Calculated properties

KHgF3 [Pm-3m] was studied in r²SCAN, where its volume equals 18.4 Å^3/atom. In experiments on KHgF3 (Cmmm), the volume is 17.15 Å³/atom (diffraction). Within LDA, the (010) surface of Ti2VCN2 [Immm] (8.3 Å film) (remark: doubtful: it includes the strain energy of another functional's geometry) is found to have a surface formation energy of 1.74 J m⁻². Rb$_{2}$SrBeI$_{6}$ [C2/c, No. 15] was studied in r²SCAN, where its calculated band gap equals 4.44 eV. LiThSb [I4/mmm, No. 139] was studied in r²SCAN, where its volume equals 26.1 Å^3/atom. Within r2SCAN+D3(BJ), a sheet of 1T-TiSe2 [P-3m1] (5 layers) is found to have a cleavage energy of 0.43 J m⁻². Within PBE+D3(BJ), a nanosheet of BiSbSe$_{2}$Te [R3m, No. 160] (1 layer thick) is found to have a surface ionization potential (IP) of 5.55 eV. A sheet of MgSbSe3 [R-3] (3 layers) was studied in PBE+D3(BJ), where its cleavage energy equals 0.37 J m⁻². Within PBEsol, CsCu$_{3}$Se$_{3}$ [Pm-3n, No. 223] is found to have a volume of 22.0 Å^3/atom. CaSn$_{2}$Sb$_{2}$ [P-3m1, No. 164] was studied in PBEsol, where its ΔH$_{f}$ equals -0.26 eV per atom. Tl$_{2}$ZnTe$_{4}$ [I-42d, No. 122] was studied in HSE06, where its calculated band gap equals 0.00 eV. Cs$_{2}$Pt$_{5}$GaP$_{2}$ [P4/mmm, No. 123] was studied in r2SCAN+rVV10, where its ΔH$_{f}$ equals -0.60 eV per atom. A neutral oxygen vacancy (VO) (site 7 of 8) in SnGeSi$_{2}$O$_{8}$ [Pm, No. 6] (cell size N$_{atoms}$ = 48) was studied in r²SCAN, where its mean radial shift ⟨Δr⟩ of the defect's first neighbours (negative if inward) equals -0.043 Å and its largest displacement magnitude among host-lattice atoms equals 0.198 Å. Within PET-MAD-S 1.6 (machine-learned potential), Ag2CuAl [I-4m2] is found to have a C44 of 48.43 GPa and a ν$_{H}$ of 0.399. Within B3PW91, Al$_{2}$AsSb [P3m1, No. 156] (biaxial ε$_{∥}$ = -1%, (0001) plane) is found to have a calculated min. direct gap of 1.431 eV. BiScO$_{2}$Cl$_{2}$ [P4mm, No. 99] was studied in HSE06, where its calculated band gap equals 4.09 eV. Within r²SCAN, NaGeO(AsO$_{4}$) [Pna2$_{1}$, No. 33] is found to have a volume of 12.6 Å^3/atom. Within r2SCAN+rVV10, CsReBr$_{2}$Cl$_{2}$ [C2/c, No. 15] is found to have a density of 5.00 g/cc and an E$_{coh}$ of 3.39 eV per atom. AlGa$_{3}$PSb$_{3}$ [Pm, No. 6] was studied in PBEsol (remark: doubtful), where its Debye temperature from elastic constants equals 280.0 K. Within r²SCAN, KMgO$_{6}$(O$_{2}$) [I-4c2, No. 120] is found to have a density of 2.23 g/cc, a ΔE vs. competing phases of 230 meV per atom and an E$_{coh}$ of 3.19 eV per atom. L10 AgAu was studied in PBEsol with the coupling to phonons, where its linear specific heat coefficient equals 1.47 mJ/(mol K²). Within r²SCAN, ScPdGa4 [Cmcm] is found to have a K$_{0}$ of 100 GPa. Within r²SCAN, TiW$_{2}$C$_{3}$ [R-3m, No. 166] is found to have a density of 12.32 g/cc, an E$_{coh}$ of 7.62 eV per atom and an electronic DOS g(E$_{F}$) of 0.23 per eV per atom. CuAlTe$_{2}$ [I-42d, No. 122] was studied in PBEsol, where its Debye temperature from elastic constants equals 242.2 K. In experiments on it, the Debye temperature is 303 K (chalcopyrite). BP incorporating 15% BAs and 10^17.3 beryllium atoms per cm³, grown at 900 °C with anion share 0.1 under a hydrogen pressure of 10^−1 bar and subsequently heat-treated at 700 °C was studied in VASP (PBEsol with hybrid band edges), where its log₁₀(p/cm⁻³) equals 17.20 and its supersaturation in energy terms equals -0.571 eV.